Task: give the experimental result for ScCuO2 (R-3m, hexagonal axes, 12 atoms per cell, powder X-ray diffraction).
Answer: unit cell volume 153.6 Å³

Q: What unit cell volume has been measured for PrNiO3 (rhombohedral perovskite, R-3c, hexagonal axes, Z = 6, 773 K, powder diffraction)?
A: 338.1 Å³.

Q: What unit cell volume has been measured for SrPb3 (P4/mmm, Z = 1, diffraction)?
A: 123.4 Å³.

Task: give the experimental result for ZrH2 (tetragonal, I4/mmm, 6 atoms per cell).
Answer: unit cell volume 55.13 Å³

Task: give the experimental result for YPtSb (MgAgAs type, F-43m, 12 atoms per cell).
Answer: unit cell volume 279.5 Å³

Q: What unit cell volume has been measured for TmIO (P4/nmm, Z = 2, diffraction)?
A: 139.3 Å³.

Q: What unit cell volume has been measured for ScIr (Pm-3m, 2 atoms per cell, diffraction)?
A: 32.95 Å³.

Q: What unit cell volume has been measured for Nb3Sn (cubic, Pm-3n, 8 atoms per cell, 300 K, X-ray diffraction)?
A: 148.9 Å³.

Q: What unit cell volume has been measured for C4H3BrCuN2 (P21/c, Z = 4, 296 K, diffraction)?
A: 566.5 Å³.

Q: What unit cell volume has been measured for BaSi6 (Cmcm, 28 atoms per cell, X-ray powder diffraction)?
A: 556.9 Å³.

Task: give the experimental result for NdCoO3 (Pnma, Z = 4, 300 K, powder X-ray diffraction).
Answer: unit cell volume 215.3 Å³

Task: give the experimental result for UMnSe3 (Cmcm, 20 atoms per cell, diffraction).
Answer: unit cell volume 456.9 Å³

Q: What unit cell volume has been measured for Sr2FeBrO3 (P4/nmm, 14 atoms per cell, diffraction)?
A: 234.1 Å³.

Q: What unit cell volume has been measured for ScMn6Ge6 (P6/mmm, 13 atoms per cell)?
A: 187.6 Å³.

Task: give the experimental result for Cu3SbS4 (I-42m, 16 atoms per cell, powder, combined X-ray and neutron Rietveld refinement).
Answer: unit cell volume 311.9 Å³

Task: give the experimental result for CaLa2B10O19 (C2, Z = 2, diffraction).
Answer: unit cell volume 661.4 Å³

Q: What unit cell volume has been measured for Ni(OH)2 (P-3m1, 5 atoms per cell, deuterated, Ni(OD)2, neutron powder diffraction)?
A: 38.87 Å³.

Task: give the experimental result for DyNi4B (P6/mmm, 12 atoms per cell, 298 K).
Answer: unit cell volume 150.8 Å³

Task: give the experimental result for RhBi (NiAs type, P63/mmc, Z = 2).
Answer: unit cell volume 81.53 Å³

Task: give the experimental result for BaC2 (I4/mmm, Z = 2, powder, diffraction).
Answer: unit cell volume 137.6 Å³

Q: What unit cell volume has been measured for (NH4)2PtCl6 (cubic, Fm-3m, 68 atoms per cell)?
A: 953.6 Å³.

Task: give the experimental result for Ho10In20Ni9 (P4/nmm, 78 atoms per cell, diffraction).
Answer: unit cell volume 1603 Å³

Task: give the experimental result for BaCl2 (Fm-3m, Z = 4, diffraction).
Answer: unit cell volume 395.4 Å³

Task: give the experimental result for Na4GeH28Se4O14 (C2, Z = 2, diffraction).
Answer: unit cell volume 1120 Å³

Task: give the experimental result for YNiBi (half-Heusler (MgAgAs type), F-43m, Z = 4, single crystal, X-ray diffraction).
Answer: unit cell volume 263.4 Å³

Task: give the experimental result for C6H2F2IO (P-1, 24 atoms per cell, 296 K, diffraction).
Answer: unit cell volume 354.1 Å³

Task: give the experimental result for ZnS (P63mc, Z = 10, diffraction).
Answer: unit cell volume 395.1 Å³

Q: What unit cell volume has been measured for IrO2 (rutile, P42/mnm, 6 atoms per cell)?
A: 63.68 Å³.

Task: give the experimental result for Sc3AlN (cubic, Pm-3m, 5 atoms per cell).
Answer: unit cell volume 85.18 Å³

Q: What unit cell volume has been measured for Ag3AsSe3 (R3c, hexagonal axes, Z = 6, diffraction)?
A: 968.4 Å³.

Task: give the experimental result for Zn4B6O13 (I-43m, Z = 2, 200 K, diffraction).
Answer: unit cell volume 417.5 Å³

Task: give the experimental result for Y (α, P63/mmc, 2 atoms per cell, 298 K).
Answer: unit cell volume 66.07 Å³